## iron phosphate (space group I4̄, #82)
r²SCAN+U results
volume: 17 Å³/atom
measured: FePO4 (P3121): volume 13.73 Å³/atom (diffraction)

## SnLa₆Ge₂S₁₄ (space group P3, #143)
r2SCAN results
volume: 24 Å³/atom

## barium aluminum tantalate (space group Fm3̄m, #225)
vdW-DF3-opt2 results
volume: 13 Å³/atom

## Mn₆CN₂ (space group P3̄1m, #162), at 5 GPa
PET-OMat-S (machine-learned potential) results
volume: 9 Å³/atom

## HfMoZrCN2 (space group Cmcm)
r²SCAN+SOC results
volume: 12 Å³/atom

## RbK2NpS4 (space group P2/m)
r²SCAN+rVV10 results
volume: 29 Å³/atom

## half-Heusler MnIrSb (space group F-43m)
r2SCAN results
volume: 19 Å³/atom

## Ta-Mo-W-Co compound Ta₆Mo₂W₃Co (space group Immm, #71)
EAM (force field) results
volume: 17 Å³/atom